First-principles data

## rhombohedral KLaTe2 in R-3m, no. 166
DFT (PBEsol) results
average volume per atom: 37.7 A^3/atom
lab value: volume = 38.36 Å³/atom (diffraction)

## cubic LiHoIn2 in Fm-3m, no. 225
r2SCAN meta-GGA results
average volume per atom: 23.2 A^3/atom

## tetragonal HfNb3Ge in I4/mmm, no. 139
r2SCAN meta-GGA results
calculated bandgap energy: 0.00 eV

## NaLi2Sb in Fm-3m
r2SCAN meta-GGA results
D_calc: 3.34 g/cc
E_hull (compound itself excluded from the hull): -7 meV per atom
cohesion energy: 2.39 eV per atom

## orthorhombic Ba2MgHfTe5 in Cmc21, no. 36
r2SCAN meta-GGA results
D_calc: 5.78 g/cc
E_hull (compound itself excluded from the hull): 46 meV per atom
cohesion energy: 4.07 eV per atom

## hexagonal TiNb2N3 in P-6m2, no. 187
DFT (PBE) results
density of states within about 0.2 eV of the Fermi energy: 0.414 states/eV per atom

## tetragonal Cs3YF6 in I4/mmm, no. 139
r2SCAN meta-GGA results
D_calc: 3.95 g/cc
E_hull (compound itself excluded from the hull): 82 meV per atom
cohesion energy: 4.64 eV per atom

## Bi2Cu2O5Br in P4/mmm
r²SCAN+rVV10 results
D_calc: 7.61 g/cc
cohesion energy: 3.86 eV per atom
DOS at EF: 0.31 per eV per atom

## tetragonal AgSn3 in I4/mmm, no. 139
DFT (PBEsol) results
wavenumber of the lowest-lying optical phonon at the Brillouin zone centre (negative if imaginary): 44.06 cm⁻¹

## tetragonal Cd2HgSeTe2 in I-4m2, no. 119
PBE+D3 results
average volume per atom: 33.1 A^3/atom

## CuAl3 in I4/mmm
DFT (PBEsol) results
room-temperature resistivity: 4.8 μΩ·cm

## tetragonal YNi2Si2 in I4/mmm, no. 139
r2SCAN meta-GGA results
C*ab: 16
lightness index L*: 78
redness (a*): 3
b* component in CIE L*a*b* color space: 16
minimum ħω_p over polarizations: 4.13 eV
solar-weighted absorptance of a planar surface: 38 %

## monoclinic TiSn2O6 in Cm, no. 8
HSE06 hybrid DFT results
calculated bandgap energy: 3.73 eV

## tetragonal WMoCuAl5 in P4/mmm, no. 123, (110) in-plane biaxial strain of -3%
EAM (force field) results
average volume per atom: 15.6 A^3/atom

## monoclinic GeNbS4 in C2/m, no. 12
r2SCAN meta-GGA results
average volume per atom: 20.6 A^3/atom

## orthorhombic LiBeAs in Pnma, no. 62
HSE06+D3 results
calculated bandgap energy: 1.53 eV